Simulation summary

DFT-r2SCAN predicts that Ta₃VMn₄Co₈ in Pm3̄m, no. 221 ((111)-plane biaxial strain: +1.5%, cell clamped out of plane) has a theoretical bandgap of 0.00 eV. DFT-r2SCAN predicts that CsInSb3As in Pnma has an E_form of -0.38 eV atom⁻¹. DFT-r2SCAN gives germanium in P4₂/mnm, no. 136 a conduction-band density-of-states effective mass of 0.46 m_e, a NC (300 K) of 7.8e+18 cm⁻³, an energy difference between the first and second conduction bands of 0.00 eV, a hole effective mass mh* of 0.51 m_e, a valence-band density-of-states effective mass of 1.8 m_e and an effective density of states at the valence band edge at 300 K of 6e+19 cm⁻³. When Ge (Fd-3m) is measured, the hole mass is 0.3 m_e (298 K). DFT-r2SCAN predicts that LaPtAl₆ in P4/mmm, no. 123 has a λ_dip (reflectance) of 460 nm and a minimum reflectance of the dip of 55 %. DFT-r2SCAN predicts that Sr2Sn3Ge in Imm2 has a perceptual lightness L* of 73, a CIE a* of -4, a colour coordinate b* of -3 and a metric chroma C*ab of 5. PBEsol+SOC gives a sheet of Mn₂SnS₆ in C2/m, no. 12 (1L nanosheet) a magnetic moment per atom of 0.67 Bohr magnetons per atom. r2SCAN+U shifted to the HSE06 gap predicts that YNiF₅ in C2/c, no. 15 has an index of refraction along c at a wavelength of 589 nm of 1.48, a refractive index along the b axis at 589 nm of 1.48 and a refractive index along a* (λ = 589 nm) of 1.51. DFT-r2SCAN gives Mn₃GeN in I4/mcm, no. 140 an E_form of -0.39 eV atom⁻¹. GW (G0W0 from PBE) gives MgPbSSe in P-6m2 (+1.6% biaxial strain in the (0001) plane, other dimensions held) a theoretical bandgap of 1.16 eV. DFT-PBEsol predicts that CsInW₂O₈ in P3̄m1, no. 164 (biaxially strained by -1% in the (101̄0) plane) has a min. optical phonon freq. at Γ (imag. as negative) of -28.49 1/cm, an average ε∞ of 2.872 and a directionally averaged long-wavelength refractive index of 1.695. r2SCAN+rVV10 predicts that a (101)-oriented surface of cadmium tin diarsenide in P4̄m2, no. 115 (terminated by a half-occupied layer of As over CdSn) has a mean surface excess energy per unit area of 0.92 J/m^2 and an isotropic part of the mean tensile surface stress of 0.9 N/m. DFT-r2SCAN predicts that La₂Au₂Zn in C2/m, no. 12 has a real part of the dielectric constant at a wavelength of 633 nm of -9.8 and an optical dielectric constant (imaginary part, 633 nm) of 14. r2SCAN+DMFT at 600 K, paramagnetic gives ScTi₄N₅ in R3̄m, no. 166 (double counting: following, bands: r2scan, kelvin: 600) a theoretical paramagnetic-phase band gap from dynamical mean-field theory of 0.0 eV, a DMFT mass renormalization of 1.17, a γ_DMFT per f.u. of 10.5 mJ/(mol K²), a DMFT local moment m_loc on long timescales of 0.09 Bohr magnetons and an instantaneous local moment from dynamical mean-field theory of 1.416 Bohr magnetons. DFT-r2SCAN gives HfZr3Al8 in P3m1 a bare Drude plasma energy of 2.19 eV, a minimum principal-axis bare plasma energy ħω_p,min of 2.08 eV, an energy of the lowest plasmon mode of 16.59 eV, an αs (opaque sample) of 42 %, a visible transmittance T_vis at a film thickness of 10 nm of 18 % and a width of the hyperbolic region of 0.00 eV. DFT-HSE06 predicts that N on Al's site in Al17O21N3 in P1 (site 1a at 0.74 0.37 0.51) (remark: further charges may be stable) has a (+1/0) defect level above the top of the valence band of 0.90 eV, a donor ionization energy (+1/0) of 4.96 eV, an acceptor ionization energy (0/-1) of 3.11 eV, a (0/-1) defect level below the bottom of the conduction band of 2.75 eV, a (-1/-2) defect level above the top of the valence band of 3.63 eV and a (-1/-2) defect level below the bottom of the conduction band of 2.24 eV. DFT-r2SCAN predicts that Hf₂Fe₃Si₄ in Cmce, no. 64 has a total spin moment (SOC included) of 3.99 μB per formula unit. DFT-r2SCAN gives YbMn₂Ge₂ in I4/mmm, no. 139 a mean atomic volume of 18.2 Å^3/atom. In experiments on YbMn2Ge2 (I4/mmm), the volume is 17.89 Å³/atom (diffraction). r2SCAN+rVV10 predicts that CrAsS3 in Pnma (at 300 K) has a lattice thermal conductivity κL of 6.5 W m-1 K-1, a κL (isotopically pure) of 6.5 W m-1 K-1, a lattice thermal conductivity κL for 100 nm grains of 4.7 W m-1 K-1, a thermal diffusivity α (lattice only) of 3.4 mm²/s, a CV per unit volume of 1.90 MJ/(m³ K) and an anharmonic phonon linewidth as a percentage of phonon frequency (weighted by heat capacity) of 1.2. DFT-r2SCAN gives CaLaPd₂P₂ in P6₃/mmc, no. 194 a phosphorus 3p band centre (filled states only, Fermi level at zero) of -2.99 eV. DFT-r2SCAN gives Ba₂Mg₃H₁₀ in C2/m, no. 12 (at T = 600 K) a 50% quantile of the κL-weighted phonon frequency distribution for a 100 nm grain size of 53 1/cm and a 90% quantile of the κL-weighted phonon frequency distribution for a 100 nm grain size of 352 1/cm. r2SCAN+rVV10 gives tetragonal Sn(100) on a GaSe(0001) [P6̄m2] substrate a shortest film–substrate distance of 3.64 Å and an interfacial dipole energy of -0.06 eV. DFT-HSE06 gives cesium hexafluorostannate(IV) in Fm3̄m, no. 225 an electron effective mass m* of 0.64 m_e. DFT-r2SCAN gives NiPd₂Sn₄ in C2/m, no. 12 a density of electronic states at εF of 0.40 per eV per atom. r2SCAN+rVV10 with HSE06 band edges gives 1L-WSi₂N₄/In(101) (remark: this method failed a lab check: a barrier's change between two contacts, against spectra) a Schottky barrier to the conduction band of 0.772 eV and a Schottky barrier to the valence band of 1.922 eV.